Simulation summary

ScLaSb (space group I4/mmm) by DFT (PBEsol) => volume 27.6 Å³/atom
ordered Hf0.25Zr0.75N (space group P-6m2) by PET-MAD-S 1.6 (machine-learned potential) => formation energy from the elements -1.96 eV per atom
Ni3Si3Se2S (space group Pmn2_1) by DFT (PBE) => bulk modulus K 116 GPa
Ir2Se2BrCl (space group P2/m) by r2SCAN+rVV10 => ρ 8.47 g/cm3, cohesive energy E_c 4.34 eV per atom
wurtzite-stannite ZnAg2GeS4 by r2SCAN+rVV10 => net spin moment 0.00 μB/atom
rock-salt NaF, ε_[110] = -3%, uniaxial by PET-OMat-S+D3(BJ) (machine-learned potential) => volume 12.2 Å³/atom [measured: unstrained NaF (Fm-3m): volume = 12.44 Å³/atom (303 K, diffraction)]
RhTe6Cl3 (space group R-3c) by DD-r2SCANH with spin-orbit coupling => DD-r2SCANH minimum direct gap minus fundamental gap 0.03 eV
cubic BP by DFT (PBE) => volume 11.8 Å³/atom [measured: volume = 11.77 Å³/atom (diffraction)]
PbCuF4 (space group R-3) by DFT (PBE) => ρ 5.48 g/cm3, decomposition energy (negative if stable) 42 meV/atom, cohesive energy E_c 3.75 eV per atom
Mg5Au5Sn7 (space group R3m) by DFT (r2SCAN) => formation energy from the elements -0.38 eV per atom
C16 CuAl2, external pressure of 6 GPa by PET-OMAD-S (machine-learned potential) => bulk modulus K 129 GPa [measured: CuAl2 (I4/mcm) at ambient pressure: bulk modulus = 113.4 GPa (4.2 K, ultrasonic pulse-echo)]
Ag2S (space group Pn-3m) by DFT (r2SCAN) => volume 26.0 Å³/atom [measured: Ag2S (P21/c): volume = 18.90 Å³/atom (diffraction)]